Simulation summary

When SiC in Pnnm is calculated with PET-OMAD-S (machine-learned potential), the mean lattice thermal conductivity at 300 K is 272.2 W/(m K) and the mean lattice thermal conductivity at 300 K with a single isotope of each element is 299.1 W/(m K). Experimentally, SiC (hexagonal (listed as wurtzite), P63mc) has a thermal conductivity of 490 W/(m K).
When BaBiSbO6 in P312 is calculated with PET-OMat-S (machine-learned potential), the mean lattice thermal conductivity at 300 K is 3.976 W/(m K), the lattice thermal conductivity across the c axis at 300 K is 4.706 W/(m K), the lattice thermal conductivity along the c axis at 300 K is 2.515 W/(m K) and the mean lattice thermal conductivity at 300 K with a single isotope of each element is 3.991 W/(m K).
When AlGeO3 in P-31m (at 2.5 GPa) is calculated with PET-MAD-S 1.6 (machine-learned potential), the mean lattice thermal conductivity at 300 K is 36.06 W/(m K), the lattice thermal conductivity across the c axis at 300 K is 42.31 W/(m K), the lattice thermal conductivity along the c axis at 300 K is 23.55 W/(m K) and the mean lattice thermal conductivity at 300 K with a single isotope of each element is 37.41 W/(m K).
We ran PET-OMat-S (machine-learned potential) on ordered Zn0.5Cd0.5Te in P-4m2 (1 + 1 superlattice) and found that its mean lattice thermal conductivity at 300 K is 5.833 W/(m K), its lattice thermal conductivity across the c axis at 300 K is 6.015 W/(m K), its lattice thermal conductivity along the c axis at 300 K is 5.468 W/(m K) and its mean lattice thermal conductivity at 300 K with a single isotope of each element is 5.965 W/(m K). As measured, Zn0.5Cd0.5Te (alloy, F-43m) has a thermal conductivity of 2.473 W/(m K) (295 K, photopyroelectric diffusivity and effusivity).
We ran PET-MAD-S 1.6 (machine-learned potential) on ordered Ga0.25Al0.75P0.5As0.5 in Pmm2 (at 4.5 GPa) and found that its mean lattice thermal conductivity at 300 K is 41.14 W/(m K) and its mean lattice thermal conductivity at 300 K with a single isotope of each element is 41.62 W/(m K).
When Al3PSb2 in I-4m2 (at 1.5 GPa) is calculated with PET-OMat-S (machine-learned potential), the mean lattice thermal conductivity at 300 K is 22.49 W/(m K), the lattice thermal conductivity across the c axis at 300 K is 25.03 W/(m K) and the mean lattice thermal conductivity at 300 K with a single isotope of each element is 22.79 W/(m K).
When ordered Sc0.25Ga0.25Al0.5N in Cmmm (at 16 GPa) is calculated with PET-OMat-S (machine-learned potential), the mean lattice thermal conductivity at 300 K is 22.48 W/(m K) and the mean lattice thermal conductivity at 300 K with a single isotope of each element is 22.66 W/(m K).
We ran PET-MAD-S 1.6 (machine-learned potential) on half-Heusler ScPtSb in F-43m (-2% biaxial strain in the (110) plane) and found that its mean lattice thermal conductivity at 300 K is 14.54 W/(m K) and its mean lattice thermal conductivity at 300 K with a single isotope of each element is 14.63 W/(m K).